Crystal, Symmetry, System, Functional, Remark, Result, observed
CaIr2Ge2, I4/mmm, -, r2SCAN+rVV10, -, theoretical density 10.68 g/cm³; signed distance to the hull of all other phases (positive above) -104 meV atom⁻¹; cohesive energy of the solid 5.83 eV atom⁻¹; DOS at the Fermi level 0.25 per eV per atom, -
CdAs2, I4122, -0.8% biaxial strain in the (001) plane, PBEsol, without LO-TO splitting, highest Γ-point phonon frequency 254 1/cm, -
B₃F₃Ga₄O₉, P2, -, r²SCAN, -, theoretical density 5.00 g/cm³; signed distance to the hull of all other phases (positive above) 31 meV atom⁻¹; cohesive energy of the solid 5.51 eV atom⁻¹, -
S₄TeZn₅, I-4m2, -, r²SCAN, -, hole conductivity effective mass (directional harmonic mean) 0.468 mₑ, -
lithium fluoride, -, at 5 GPa, LDA, -, computed smallest valence-to-conduction band gap at the same k-point 9.545 eV, LiF (Fm-3m) at ambient pressure: band gap = 14.2 eV (bulk)
Hf₄Nb₃O₁₈Ta, P1, -, r2SCAN+rVV10, -, atomic volume 10.2 Å³ per atom, -
MgNiS₄, P2₁/c, -, r²SCAN, -, enthalpy of formation -0.75 eV atom⁻¹, -
MnO₂Rb, C2/c, -, r2SCAN+U, -, max. atomic moment 3.18 μB; saturation magnetisation μ_0M_s 0.00 T; energy by which FM order is favored over the best competing order -40 meV per magnetic atom, -
La2ScNi2, R-3, -, r²SCAN, -, theoretical density 6.31 g/cm³; cohesive energy of the solid 4.50 eV atom⁻¹; DOS at the Fermi level 0.905 per eV per atom, -
Ge₂Ni₄Te₂Zr₃, I-42m, -, r²SCAN, -, theoretical density 7.24 g/cm³; cohesive energy of the solid 5.04 eV atom⁻¹, -
NbO2F, Cc, -, r2SCAN+rVV10, -, theoretical density 4.31 g/cm³; signed distance to the hull of all other phases (positive above) 98 meV atom⁻¹; cohesive energy of the solid 6.30 eV atom⁻¹, "NbO2F (cubic, Pm-3m): density = 4 g/cm³ (298 K)"
VO2, P42/nmc, -, PBE, -, max. atomic moment 0.78 μB; saturation magnetisation μ_0M_s 0.27 T; modulus of the electron spin polarization P(EF) 99 %; energy by which FM order is favored over the best competing order 1 meV per magnetic atom, -
iridium, -, +3% biaxial strain in the (001) plane, PBEsol, -, theoretical density 21.92 g/cm³; average nearest-neighbor distance 2.719 Å; shortest Ir–X distance (X in the first shell) 2.719 Å; longest Ir–X distance (X = first-shell neighbor) 2.790 Å; lattice strain perpendicular to the (001) planes -2.306 %, "unstrained Ir (fcc, Fm-3m): density = 22.5 g/cm³ (293 K)"
Co₃Li₂NbO₈, R-3m, -, HSE06, -, computed smallest valence-to-conduction band gap at the same k-point 3.597 eV, -
AlInP₂, P-4m2, -, GW (G0W0@LDA), -, computed smallest valence-to-conduction band gap at the same k-point 2.458 eV, "Al0.5In0.5P (alloy, F-43m): smallest direct gap = 2.69 eV (film, 5 K)"
AlGaN2, P4/mmm, "+1% uniaxial strain along [110], other dimensions held", PBE+D3(BJ), -, ε(0) 32.5, -